DFT results

- MgPt<sub>2</sub> (I4<sub>1</sub>/amd, tetragonal): DFT (r2SCAN) bulk modulus 180 GPa
- LiTcO<sub>4</sub>·3H<sub>2</sub>O (P6<sub>3</sub>mc, hexagonal): r²SCAN+rVV10 bulk modulus 29 GPa
- ordered W<sub>0.5</sub>Mo<sub>0.5</sub>Re<sub>2</sub>C<sub>2</sub> (P-6m2, hexagonal): DFT (r2SCAN) bulk modulus 408 GPa
- Y<sub>3</sub>Rh<sub>2</sub>Si<sub>4</sub> (C2/m, monoclinic): DFT (r2SCAN) bulk modulus 116 GPa
- BaSc2S4 (Pnma): DFT (r2SCAN) bulk modulus 72 GPa
- YCoGe<sub>2</sub> (Cmcm, orthorhombic): DFT (PBEsol) bulk modulus 116 GPa
- Zr<sub>4</sub>As<sub>3</sub> (I-43d, cubic): DFT (r2SCAN) bulk modulus 135 GPa
- Sr<sub>3</sub>SiP<sub>4</sub> (Pnma, orthorhombic): DFT (r2SCAN) bulk modulus 48 GPa
- Mn<sub>2</sub>PtNi<sub>9</sub> (Cmmm, orthorhombic): SevenNet-l3i5 (machine-learned potential) bulk modulus 178 GPa
- LiHg3 (P63/mmc): DFT (r2SCAN) bulk modulus 31 GPa
- hcp holmium (P6<sub>3</sub>/mmc, hexagonal): DFT (r2SCAN) bulk modulus 43 GPa; vs measured: bulk modulus = 40.2 GPa (CRC handbook value)
- VSbO<sub>5</sub> (P4/nmm, tetragonal): PET-OMat-S+D3(BJ) (machine-learned potential) bulk modulus 56 GPa
- ZrLiSi (P-6m2, hexagonal): PET-OMAD-S (machine-learned potential) bulk modulus 95 GPa
- ordered Sr<sub>0.5</sub>Ca<sub>0.5</sub>LaIn<sub>2</sub> (R-3m, rhombohedral): DFT (r2SCAN) bulk modulus 43 GPa
- Cs<sub>2</sub>KAlH<sub>6</sub> (Fm-3m, cubic): DFT (PBEsol) bulk modulus 24 GPa
- Mg<sub>3</sub>Zr<sub>12</sub>N<sub>16</sub> (Im-3m, cubic): DFT (r2SCAN) bulk modulus 243 GPa
- YPtSi2 (Immm): DFT (r2SCAN) bulk modulus 139 GPa
- In2Au2Sn3 (I4/mmm): DFT (PBEsol) bulk modulus 64 GPa
- Ba<sub>2</sub>MgAgAu<sub>4</sub>Zn<sub>4</sub> (C2/m, monoclinic): PET-OMat-S (machine-learned potential) bulk modulus 55 GPa
- NbAgNi4 (F-43m): PET-OMat-S (machine-learned potential) bulk modulus 188 GPa
- Sc<sub>2</sub>SeO<sub>6</sub> (P321, trigonal): DFT (r2SCAN) bulk modulus 175 GPa
- Ca5Mn4O9 (Cm): r²SCAN+U bulk modulus 131 GPa
- FeIrSi8 (Cmmm): SevenNet-0 (machine-learned potential) bulk modulus 126 GPa
- ordered Sr<sub>0.5</sub>Ca<sub>0.5</sub>AgSb (P-3m1, trigonal): r²SCAN+rVV10 bulk modulus 52 GPa